the Bethe-Salpeter equation (on r²SCAN's bands) gives rhombohedral TaCsF₆ [R3̄, no. 148] (gap: G0W0) a BSE-calculated electron–hole binding energy of the lowest-lying spin-singlet exciton of 4.030 eV, a splitting between the lowest singlet and the lowest bright exciton of 545 meV, a total oscillator strength f_tot of the first bright exciton of 0.25 per nm³, an oscillator strength f of the lowest-energy bright exciton, maximized over light polarization of 0.4 per nm³ and an exciton singlet–triplet splitting of 420.2 meV.
a test of r²SCAN+rVV10's magnetic order (no splitting calculated) predicts that Na2Fe2OS2 [I4/mmm] has an average altermagnetic spin splitting (HSE06) of 0.000 eV.
PBE gives In3Sn [I4/mmm] (remark: doubtful: it includes the strain energy of another functional's geometry) a mixing energy relative to In and Sn in the I4/mmm structure of 4.866 meV/atom.
r²SCAN+U predicts that monoclinic Mn₃Zn₂O₈ [C2/m, no. 12] has a ρ_calc of 5.29 g cm⁻³. In experiments on Mn3Zn2O8 (ordered spinel), the density is 5.06 g/cm³ (X-ray density).
the learned potential PET-OMATPES, at its own relaxed structure and not DFT's gives AgMn2O4 [Imma] a V0 (MLIP-relaxed structure) of 11.48 Å3/atom, a formation energy ΔEf with structures relaxed and evaluated by a machine-learned interatomic potential of -1.603 eV/atom and an energy relative to competing phases from a machine-learning potential at its own optimized geometries of 112 meV/atom.
HSE06 predicts that cubic LiSiB [F4̄3m, no. 216] has a theoretical minimum direct band gap of 3.16 eV, a ρ_calc of 2.47 g cm⁻³ and a ΔE vs. competing phases of 40 meV/atom.
PET-OMat-S+D3(BJ) (machine-learned potential) predicts that quartz (SiO₂) [P3₁21, no. 152] (-0.5% biaxial strain in the (0001) plane) has an average lattice thermal conductivity at room temperature of 8.548 W m-1 K-1, a 300 K lattice thermal conductivity (LTC) transverse to the c axis of 6.245 W m-1 K-1, a lattice thermal conductivity in the c direction at room temperature of 13.15 W m-1 K-1 and a mean κ_lat of the monoisotopic crystal at room temperature of 8.571 W m-1 K-1. Experimentally, unstrained SiO2 (alpha-quartz, P3121) has a thermal conductivity of 7.69 W/(m K) (polycrystal, 298 K). Experimentally, unstrained SiO2 (low quartz, P3121) has a thermal conductivity of 6.5 W/(m K) (single crystal, in the basal plane, 298 K). Experimentally, unstrained SiO2 (α-quartz, P3121) has a thermal conductivity of 12 W/(m K) (along c, 273 K).
r²SCANh predicts that monoclinic ZrMgCu₂O₄ [C2/m, no. 12] has a magnetic moment per atom of 0.0 Bohr magnetons per atom.
r²SCAN+rVV10 predicts that Na2CoTe2 [Ibam] has a formation energy per atom of -0.7 eV/atom.
PBEsol gives rhombohedral NbKO₃ [R3m, no. 160] a V/N of 13 Å3/atom. Experiment gives NbKO3 (P4mm) a volume of 12.98 Å³/atom (diffraction).
PBEsol on HSE06 bands with spin–orbit coupling predicts that trigonal B₂NP [P3m1, no. 156] (+1.6% uniaxial strain along [1-100]) (remark: doubtful) has an electron mobility averaged over all directions at room temperature of 383.0 cm²/(V s), a longitudinal electron mobility (parallel to stress, 300 K) of 261.9 cm²/(V s), a μn (⊥ stress, avg., 300 K) of 443.5 cm²/(V s), a μp at room temperature (isotropic average) of 495.2 cm²/(V s), a hole mobility parallel to the applied stress at room temperature of 340.9 cm²/(V s) and a 300 K mobility of holes averaged over directions perpendicular to the stress of 572.4 cm²/(V s).
r²SCAN gives cubic Al₂MgLi [F4̄3m, no. 216] a V/N of 17 Å3/atom.
PBEsol gives C40 NbSi2 [P6422] a bulk elastic modulus of 188 GPa. Measurements on it find a bulk modulus of 191.5 GPa (single crystal, resonant ultrasound spectroscopy).
PBE gives B2 MgLu [Pm3̄m, no. 221] a modulus of rigidity (G) of 25 GPa and a tensile modulus of 63 GPa.
r²SCAN+D3(BJ) gives a 2D form of monoclinic Sb₃GaSeS₃Te₂ [Cm, no. 8] (1 layer) a cleavage energy Ecl of 0.3 J m⁻².
LDA predicts that tetragonal Al₂CuNi [P4/mmm, no. 123] has a V/N of 12 Å3/atom.